Computed values

Task: estimate the MACE-MPA-0 (machine-learned potential) result for AlNbRu2 intermetallic in P4/mmm, No. 123.
Answer: volume 15 Å³/atom
Experimentally, AlNbRu2 (Fm-3m) has a volume of 14.43 Å³/atom (diffraction).

Task: estimate the GW (G₀W₀@PBE) result for zinc-blende CSi (-2.4% uniaxial strain along [110], other dimensions held).
Answer: calculated smallest direct gap 5.377 eV
In the lab, unstrained CSi (cubic, F-43m) shows a smallest direct gap of 6.0 eV (300 K).

Q: What does r²SCAN give for LiFeO2 in Pna21?
A: The density is 3.60 g/cm³ and the cohesive energy is 4.91 eV/atom.
When LiFeO2 (cubic, Fm-3m) is measured, the density is 4.368 g/cm³ (single crystal).

Q: What does PBEsol give for TiMo2 intermetallic in I4/mmm, No. 139 (on the lattice of WMo2)?
A: The lowest optical phonon at the zone centre (negative if imaginary) is 221.0 cm⁻¹, the resistivity from phonons at 300 K (in the basal plane) is 7.266 μΩ cm, the resistivity from phonons at 300 K (along c) is 15.97 μΩ cm, the electron-phonon coupling constant λ is 0.330 and the electrons' mean free path at 300 K is 9.137 nm.

Task: estimate the r2SCAN+U result for TlMoF4 (thallium molybdenum fluoride) in C2/c, No. 15.
Answer: density 6.32 g/cm³ and energy above competing phases -13 meV/atom

Q: What does r²SCAN give for Ag2MgGeS4 in I-4?
A: The formation energy is -0.7 eV/atom.

Q: What does r2SCAN+rVV10 give for KZnP (potassium zinc phosphide) in P63/mmc, No. 194?
A: The lowest optical vibration at Γ is 63 cm⁻¹, the highest vibration at Γ, with the longitudinal shift is 374 cm⁻¹ and the mean frequency of the polar vibrations is 173 cm⁻¹.

Task: estimate the r²SCAN result for BaSn3 intermetallic in Pm-3m, No. 221.
Answer: volume 31 Å³/atom
Measurements on BaSn3 (P63/mmc) find a volume of 30.93 Å³/atom (120 K, diffraction).

Task: estimate the evGW0 from PBE result for KN3 (potassium nitride) in C2/m, No. 12.
Answer: least direct gap by evGW0 8.06 eV

Task: estimate the r²SCAN result for Ca2TiS4 (calcium titanium sulfide) in Cmmm, No. 65.
Answer: formation energy -2.0 eV/atom

Task: estimate the PBE result for CNNbV in P3m1, No. 156.
Answer: formation energy -0.7 eV/atom

Task: estimate the PET-OMAD-S (machine-learned potential) result for RbInSe2 in R-3m (remark: without LO-TO splitting).
Answer: highest zone-center phonon frequency 184 cm-1